Calculated properties

crystal & space group & system & observed & method & calculated band-gap energy [eV] \\
\hline
SnHgLi$_{2}$Te$_{4}$ & I$\bar{4}$2m & - & - & HSE06+D3 & 1.3 \\
CuNiZrSi$_{2}$ (100) surface & I$\bar{4}$m2 & 5.6 Å film & - & SCAN+rVV10 & 0.0 \\
HfSrO$_{3}$ & R$\bar{3}$c & on the lattice of SrTiO3 & unstrained HfSrO3 (cubic perovskite, Pm-3m): band gap = 6.1 eV & HSE & 6.2 \\
Rb$_{2}$GeClBr$_{3}$ & Immm & - & - & HSE & 1.8 \\
Mg2Pb2SnS5 & R3m & - & - & HISS & 0.9 \\
La3BiO3 & C2/c & - & - & HSE & 0.0 \\
GaMoTaTi & P4mm & - & - & r²SCAN & 0.0 \\
RaSrSe2 & R-3m & - & - & r²SCAN+SOC & 2.4 \\
Li2MnSnS4 & #33 & - & - & HSE & 3.2 \\
ordered Bi$_{2}$Te$_{1.5}$S$_{1.5}$ & R3m & - & Bi2Te1.5S1.5 (alloy, R-3m): band gap = 0.2 eV (ARPES at 10-80 K) & HSE & 0.7 \\
MoCaSr$_{2}$N$_{4}$ & Pmn2$_{1}$ & - & - & HSE & 3.1 \\
NbMnSi & Pnma & - & - & r²SCAN & 0.0 \\
CoLa$_{16}$O$_{16}$Se$_{3}$S$_{8}$ & Cm & - & - & HSE & 1.6 \\
RaGa2O4 & P6322 & - & - & HSE & 4.6 \\
KCsP & P$\bar{3}$m1 & - & - & HSE & 0.0 \\
Co$_{3}$Mn$_{3}$Ge$_{2}$P & P$\bar{6}$2m & - & - & r²SCAN & 0.0 \\